Task: estimate the r2SCAN result for PtAgF₆ [R3̄].
Answer: cell length a 5.091 Å and lattice parameter c 14.64 Å

Task: estimate the r2SCAN result for thallium(I) selenate (Tl₂SeO₄) [Pnma].
Answer: cell length a 8.003 Å, b-axis lattice constant 5.867 Å and lattice parameter c 11.287 Å
When it is measured, a = 7.939, b = 6.084, c = 10.965 Å (diffraction, on the paper's own axes).

Q: What does PBEsol give for CmPt₂ [Fd3̄m]?
A: The cell length a is 7.629 Å, the crystallographic density Dx is 19.06 g/cc, the average nearest-neighbor distance ⟨dNN⟩ is 2.852 Å, the shortest Cm–neighbor distance in the first coordination shell is 3.163 Å and the maximum distance from Cm to its first-shell neighbors is 3.304 Å.

Task: estimate the r2SCAN result for O_N (site 6 of 6) in Ti₆HfCN₆ [R3m] (4.17% O).
Answer: cell length a 3.045 Å, lattice parameter c 51.88 Å, ⟨dNN⟩ (dopant site, 6-fold coordination) 2.213 Å and ΔV/V (per-atom volumes) 0.148 %

Q: What does HSEsol give for potassium trihydrogen selenite (KH₃Se₂O₆) [Pbcn]?
A: The cell length a is 16.011 Å, the b-axis lattice constant is 6.250 Å and the lattice parameter c is 6.303 Å.

Task: estimate the PBEsol result for YIn [Cmcm].
Answer: cell length a 3.903 Å, b-axis lattice constant 11.79 Å, lattice parameter c 4.627 Å, crystallographic density Dx 6.353 g/cc and average nearest-neighbor distance ⟨dNN⟩ 3.059 Å

Q: What does r2SCAN give for InAl₂BN₄ [P4̄2m] (+3% biaxial strain in the (001) plane)?
A: The cell length a is 4.512 Å, the lattice parameter c is 4.141 Å, the crystallographic density Dx is 4.640 g/cc, the average nearest-neighbor distance ⟨dNN⟩ is 1.797 Å, the shortest center-to-vertex distance in the B coordination polyhedron is 1.681 Å and the first-shell B bond distance (max.) is 1.681 Å.

Q: What does r2SCAN give for calcium fluoride (CaF₂) [Fm3̄m] (-0.75% uniaxial strain along [111])?
A: The cell length a is 5.447 Å, the crystallographic density Dx is 3.210 g/cc, the average nearest-neighbor distance ⟨dNN⟩ is 2.348 Å, the shortest center-to-vertex distance in the F coordination polyhedron is 2.348 Å, the first-shell F bond distance (max.) is 2.362 Å and the avg. transverse strain εT is 0.244 %.
Experiment gives unstrained CaF2 (cubic, Fm-3m) a density of 3.18 g/cm³ (293 K). Experiment gives unstrained CaF2 (fluorite, Fm-3m) a = 5.46 Å (298 K).

Task: estimate the r2SCAN result for Cu_Au in CaYAuAg [F4̄3m] (1 in 8).
Answer: cell length a 7.200 Å, ⟨dNN⟩ (dopant site, 8-fold coordination) 3.108 Å and ΔV/V (per-atom volumes) -0.299 %

Task: estimate the r2SCAN result for CsHoZnTe₃ [Cmcm].
Answer: cell length a 4.401 Å, b-axis lattice constant 17.103 Å and lattice parameter c 11.663 Å
In experiments on it, a = 4.376, b = 16.721, c = 11.582 Å (153 K, X-ray diffraction, on the paper's own axes).

Task: estimate the PBEsol result for a film, in (010) orientation, of InAuZrTe₃ (about 8 Å thick (on the ordered crystal's own axes)).
Answer: cell length a 3.993 Å, b-axis lattice constant 10.65 Å, average nearest-neighbor distance ⟨dNN⟩ 2.844 Å and height difference Δz between the highest and lowest atoms 6.519 Å

Q: What does HSE06 give for ordered Na₀.₅K₀.₅In₀.₅Ga₀.₅F₃ [F4̄3m]?
A: The cell length a is 8.406 Å, the crystallographic density Dx is 4.033 g/cc, the average nearest-neighbor distance ⟨dNN⟩ is 2.158 Å, the shortest center-to-vertex distance in the Ga coordination polyhedron is 1.904 Å and the first-shell Ga bond distance (max.) is 1.904 Å.

Task: estimate the r2SCAN+D3(BJ) result for Ta₅S₈ [C2/m] (+1.6% biaxial strain in the (100) plane).
Answer: cell length a 25.21 Å, b-axis lattice constant 3.304 Å, lattice parameter c 5.837 Å, crystallographic density Dx 8.123 g/cc, average nearest-neighbor distance ⟨dNN⟩ 2.459 Å and shortest center-to-vertex distance in the S coordination polyhedron 2.432 Å

Q: What does r2SCAN give for ordered PbS₀.₄Se₀.₂Te₀.₄ [C2]?
A: The cell length a is 7.673 Å, the b-axis lattice constant is 22.07 Å and the lattice parameter c is 4.390 Å.

Task: estimate the vdW-DF2 result for NaV₂O₄ [C2/c].
Answer: cell length a 11.830 Å, b-axis lattice constant 5.900 Å, lattice parameter c 5.164 Å and β 105.96 degrees

Q: What does r2SCAN give for AuSn₂Bi [R3̄m]?
A: The cell length a is 4.291 Å, the lattice parameter c is 20.18 Å, the crystallographic density Dx is 9.958 g/cc, the average nearest-neighbor distance ⟨dNN⟩ is 2.924 Å and the smallest interatomic separation is 2.844 Å.